Simulation summary

At the DFT (PBEsol) level, alpha-cristobalite SiO2 (P41212, #92) shows a theoretical smallest direct gap of 5.551 eV. When SiO2 (P42/mnm) is measured, the optical gap is 8.75 eV (single crystal, 290 K, optical absorption threshold).
According to GW (G0W0@PBE), tetragonal PbTiO3 (P4mm) (+1.6% biaxial strain in the (001) plane) has a theoretical smallest direct gap of 3.709 eV.
At the DFT (PBEsol) level, wurtzite ZnSe (P63mc) (at 1 GPa) shows a theoretical smallest direct gap of 1.334 eV. Experiment gives ZnSe (wurtzite, P63mc) at ambient pressure a band gap of 2.8 eV (0 K, direct).
According to DFT (r2SCAN), a sheet of 2H-WTe2 (P63/mmc) (3 layers) has a theoretical smallest direct gap of 1.130 eV.
At the rSCAN level, Sc2InN3 (I4/mmm, #139) shows a theoretical smallest direct gap of 0.949 eV.
At the DFT (PBE) level, TiO2(B) (C2/m) (+3.6% uniaxial strain along [010], other dimensions held) shows a theoretical smallest direct gap of 2.754 eV. Measurements on unstrained TiO2 (anatase, I41/amd) find a smallest direct gap of 3.5 eV.
According to PBE+D3, In2GaP2As (I-4m2) has a theoretical smallest direct gap of 0.268 eV.
According to HSE06@PBE, BaGaGeH (P3m1) has a theoretical smallest direct gap of 0.699 eV.
At the PBE0@PBE level, carobbiite (KF) (+1% biaxial strain parallel to (001)) shows a theoretical smallest direct gap of 9.099 eV. In experiments on unstrained KF (NaCl structure, Fm-3m), the band gap is 11.0 eV (approximate value).
According to DFT (r2SCAN), ordered Sn0.25Si0.75 (R3m, #160) (at the lattice parameters of GeSi3) (remark: doubtful: the gap is so narrow that the bands may be crossed or inverted) has a theoretical smallest direct gap of 0.920 eV.
According to DFT (PBEsol), InGa2P2As (Imm2, #44) has a theoretical smallest direct gap of 0.641 eV.
At the DFT (PBE) level, zinc-blende AlP (F-43m, #216) (-1.6% biaxial strain parallel to (110)) shows a theoretical smallest direct gap of 3.276 eV. In the lab, unstrained AlP (zincblende, F-43m) shows a smallest direct gap of 3.63 eV (4 K, optical).
At the GW (G0W0@PBE) level, RbLiO (P4/nmm, #129) shows a theoretical smallest direct gap of 2.163 eV.
At the DFT (PBEsol) level, SrBe2N2 (I4/mcm, #140) shows a theoretical smallest direct gap of 2.021 eV.
At the DFT (PBE) level, hexagonal CsMgCl3 (P63/mmc, #194) shows a theoretical smallest direct gap of 5.097 eV. Measurements on CsMgCl3 (P63/mmc) find a band gap of 8.5 eV.
According to PBE0, GaAl2P2As (P3m1, #156) (+3% biaxial strain parallel to (0001)) has a theoretical smallest direct gap of 2.478 eV.
According to optB88-vdW, ZnO (F-43m, #216) (under biaxial strain of +2.25% in the (001) plane, other dimensions fixed) has a theoretical smallest direct gap of 0.781 eV. In experiments on unstrained ZnO (zinc blende, F-43m), the band gap is 3.27 eV.
According to DFT-LDA, Al3P2As (P3m1) has a theoretical smallest direct gap of 2.352 eV.
According to HSE06@PBE, a 2D form of BN (P-6m2, #187) (1L nanosheet) has a theoretical smallest direct gap of 6.115 eV. Experiment gives BN (hexagonal (layered), P63/mmc) a smallest direct gap of 6.42 eV (film, 300 K, photocurrent excitation spectroscopy).
At the DFT (PBE) level, rock-salt InN (Fm-3m, #225) (remark: doubtful: the gap is so narrow that the bands may be crossed or inverted) shows a theoretical smallest direct gap of 0.872 eV. As measured, InN (P63mc) has a band gap of 0.7 eV (photoluminescence).
According to GW (G0W0@PBE), WZ InP (under an applied pressure of 1.5 GPa) has a theoretical smallest direct gap of 1.224 eV. In experiments on InP (P63mc), the band gap is 1.42 eV (nanostructure, 300 K, photoluminescence).
At the GLLB-SC level, hexagonal LiO (P63/mmc, #194) shows a theoretical smallest direct gap of 4.412 eV. When it is measured, the optical gap is 3.0 eV (powder, 295 K, UV/Vis diffuse reflectance).
At the DFT (PBE) level, a (100)-oriented t-HfO2 surface (film 5.4 angstroms in thickness) shows a theoretical smallest direct gap of 2.557 eV. Experiment gives bulk HfO2 (monoclinic, P21/c) a smallest direct gap of 5.61 eV (powder, 300 K, diffuse reflectance).
At the HSE06@PBE level, MgAl2O4 spinel (Fd-3m, #227) shows a theoretical smallest direct gap of 7.078 eV.